Simulation summary

SrLaAuTe2Se in Cmcm / r²SCAN+rVV10 shifted to the HSE06 gap / calculated absorption threshold measured from the band-gap energy 0.24 eV / E_onset (direct absorption, α = 10/μm) 2.49 eV / α_dir(589 nm) 3.1 per μm / ideal solar cell efficiency η (thickness L = 0.5 μm, direct absorption) 25.2 %
FeIr3 in Pm-3m / DFT (r2SCAN) / G 162 GPa / Young's modulus E 414 GPa / Poisson's ratio 0.28 / crystallographic density Dx 19.1 g/cm3 / bulk modulus −V(∂P/∂V) 307 GPa / A^U 0.65; vs lab value: density = 19.3 g/cm³ (chengdeite, X-ray density)
Sr in Fm-3m / DFT (PBE) / V/N 55 Å3/atom; vs lab value: volume = 56.32 Å³/atom (diffraction)
Sr2Mg4Ga3Al in P-4m2 / DFT (r2SCAN) / optical absorption per unit volume of a small spherical particle in water between 400 and 700 nm 18 μm²/μm³ / optical absorption per unit volume of a small spherical particle in water between 700 and 1350 nm 7.4 μm²/μm³
Tb3WO6(BO3) in P63, B monovacancy / r²SCAN with HSE06 band edges (remark: further charges may be stable; 4f levels left out) / trap level Et − Ev (+3/+2) 0.82 eV / trap depth Ec − Et (+3/+2) 4.04 eV / trap level Et − Ev (+2/+1) 1.20 eV / trap depth Ec − Et (+2/+1) 3.66 eV / trap level Et − Ev (+1/-1) 2.35 eV / trap depth Ec − Et (+1/-1) 2.52 eV
TlCoTaS3 in P21/m / DFT (r2SCAN) / magnetic moment 0.2 μB per atom
Tl(0001) coating on rock salt-type LiF(001) / r²SCAN+rVV10 with HSE06 band edges / φBn 5.72 eV
C2H9Ag2N2S3Sb in Pc / r²SCAN+rVV10 / hull distance 50 meV per atom / E_coh 3.63 eV atom⁻¹ / crystallographic density Dx 3.50 g/cm3 / heat of formation with spin-orbit effects included -0.244 eV atom⁻¹
cubic distrontium silicide / DFT (r2SCAN) / calculated Eg 0.5 eV
Hf2Ag3Au in P4mm / DFT (r2SCAN) / occupation n_5d per Hf atom 3.2 / EF-referenced center of mass of the occupied Hf 5d partial DOS -2.86 eV / occupation n_4d per Ag atom 9.7 / EF-referenced center of mass of the occupied Ag 4d partial DOS -5.89 eV / occupation n_5d per Au atom 9.5 / EF-referenced center of mass of the occupied Au 5d partial DOS -5.74 eV
Rb2PdF4 in P4/mmm / DFT (r2SCAN) / highest lattice vibrational frequency 553 cm⁻¹ / highest long-wavelength LO phonon frequency ωLO 552 cm⁻¹ / ⟨ωph⟩ 204 cm⁻¹ / Debye temperature from the mean phonon frequency 391 K / largest gap in the vibrational density of states (VDOS) 172 cm⁻¹ / vibrational zero-point energy 37.9 meV per atom
BaRh3Cu2 in P6/mmm / DFT (r2SCAN) / magnetic moment 0.0 μB per atom